{"compound": "Na₂TiF₆ (sodium hexafluorotitanate)", "space_group": "P3̄1m", "method": "r²SCAN", "V/N [Å³/atom]": 12.7, "observed": "Na2TiF6 (P-3m1): volume 13.93 Å³/atom (diffraction)"}
{"compound": "TaReOs", "space_group": "Ama2", "method": "GGA-PBE", "V/N [Å³/atom]": 15.9}
{"compound": "LuAuGe", "space_group": "P63mc", "method": "r²SCAN", "V/N [Å³/atom]": 19.9, "observed": "volume 19.68 Å³/atom (diffraction)"}
{"compound": "NaMgAlF₆", "space_group": "C2/m", "method": "r²SCAN", "V/N [Å³/atom]": 11.6}
{"compound": "Ca₂NCl (calcium nitride chloride)", "space_group": "P3̄m1", "method": "GGA-PBE", "V/N [Å³/atom]": 19.6}
{"compound": "ErSI", "space_group": "Pmmn", "method": "r²SCAN+rVV10", "V/N [Å³/atom]": 33.0}
{"compound": "Li₂Cd₂GePo₅", "space_group": "C2", "method": "HSE06", "V/N [Å³/atom]": 35.1}
{"compound": "Ca2TaNbN4", "space_group": "R-3m", "method": "r²SCAN+rVV10", "V/N [Å³/atom]": 12.0}
{"compound": "LuAuO₂", "space_group": "R3̄m", "method": "HSE06", "V/N [Å³/atom]": 15.8}
{"compound": "Heusler MgNi₂In", "method": "PET-OMAD-S (machine-learned potential)", "V/N [Å³/atom]": 14.2}
{"compound": "cubic sodium sulfide", "system": "under biaxial strain of +3% in the (110) plane", "method": "MACE-MPA-0 (machine-learned potential)", "V/N [Å³/atom]": 24.7, "observed": "unstrained Na2S (Fm-3m): volume 23.39 Å³/atom (diffraction)"}
{"compound": "Ca₂PtGe₃", "space_group": "P6/mmm", "method": "r²SCAN+rVV10", "V/N [Å³/atom]": 21.5, "observed": "volume 21.75 Å³/atom (diffraction)"}
{"compound": "TiAl3", "space_group": "P4/mmm", "method": "r²SCAN", "V/N [Å³/atom]": 16.1}
{"compound": "hcp cadmium", "method": "PET-MAD-S 1.6 (machine-learned potential)", "remark": "doubtful: it relaxed to a cell whose proportions differ from the given one's by over 8%", "V/N [Å³/atom]": 22.3, "observed": "volume 21.59 Å³/atom (diffraction)"}
{"compound": "HfCo₃Be₂", "space_group": "P6/mmm", "method": "r²SCAN", "V/N [Å³/atom]": 11.2}
{"compound": "CdThBr₆", "space_group": "R3̄", "method": "r²SCAN+D4", "V/N [Å³/atom]": 33.0}
{"compound": "SrGa₂Ge₂O₈", "space_group": "P2₁/c", "method": "r²SCAN", "V/N [Å³/atom]": 14.8, "observed": "volume 14.68 Å³/atom (diffraction)"}
{"compound": "LuBiO₃", "space_group": "Pnma", "method": "r²SCAN+rVV10", "V/N [Å³/atom]": 15.2}
{"compound": "FePdBe₂", "space_group": "I4/mmm", "method": "r²SCAN", "V/N [Å³/atom]": 10.6}
{"compound": "TiFeCo2", "space_group": "Fm-3m", "method": "r²SCAN", "V/N [Å³/atom]": 12.3}
{"compound": "LiPbBr₃", "space_group": "Pnma", "method": "r²SCAN+rVV10", "V/N [Å³/atom]": 26.4}
{"compound": "AcRuH₃", "space_group": "Pm3̄m", "method": "GGA-PBEsol", "V/N [Å³/atom]": 11.3}
{"compound": "CaNb₂O₆ (calcium metaniobate)", "space_group": "P3̄1m", "method": "HSE06", "V/N [Å³/atom]": 13.3, "observed": "CaNb2O6 (Pbcn): volume 12.41 Å³/atom (diffraction)"}
{"compound": "K₄PtSe₅", "space_group": "Pmm2", "method": "r²SCAN+rVV10", "V/N [Å³/atom]": 27.4}